Simulation summary

| Crystal | Symmetry | System | Functional | Remark | Result | observed |
|---|---|---|---|---|---|---|
| ordered Mg0.5Zn0.5O | P3m1, No. 156 | +1.5% uniaxial deformation along [0001] | PBEsol | - | average electron effective mass 0.24 m0 | - |
| BeO | P42/mnm | +1.5% shear strain between [100] and [001] | PBEsol | - | theoretical energy gap 7.10 eV | unstrained BeO (wurtzite, P63mc): band gap 10.6 eV |
| Hf3SSe5 | Cm, No. 8 | isolated sheet, 2-layer | r²SCAN+D3(BJ) | - | E_vac − E_CBM 4.96 eV | - |
| BaY2NiO5 | Immm | - | PBE | - | crystallographic density D_x 6.04 g/cm^3; energy above the convex hull of competing phases 92 meV atom⁻¹; cohesive energy 6.10 eV/atom | - |
| Ga2AlNAs2 | I-4m2, No. 119 | - | SCAN | - | theoretical direct gap E_g,dir 0.249 eV | - |
| Ca-Au compound CaAu | Cmcm, No. 63 | - | r2SCAN | - | formation energy -0.85 eV/atom | - |
| lithium magnesium germanate | Pmn2_1, No. 31 | - | r²SCAN+U, scaled to measurement | - | E_em(Mn²⁺) from r²SCAN+U 2.44 eV | - |
| strontium nickel germanide SrNiGe2 | Cmcm, No. 63 | - | r2SCAN | - | width of the spectral range with hyperbolic behavior 0.00 eV; CIE 1976 a,b chroma 6; CIELAB lightness 70; CIELAB a* 5; CIE b* 3; plasma energy (minimum over polarisation directions) 3.32 eV | - |
| LiMg2InSe4 | Pmn21 | - | r²SCAN+rVV10 | - | net magnetic moment μ 0.00 μB/atom | - |
| α-bismuth(I) bromide | - | - | HSE06 | - | theoretical smallest direct gap 1.01 eV | band gap 0.26 eV (4.2 K, scanning tunnelling spectroscopy away from step edges) |
| LuCr3Se6 | C2/m | - | r²SCAN+rVV10 | - | exchange splitting of the conduction band minimum 0.00 eV | - |
| M-type lutetium orthotantalate | C2/c, No. 15 | - | r2SCAN | without LO-TO splitting | maximum zone-center phonon frequency (no LO-TO splitting) 818 1/cm | - |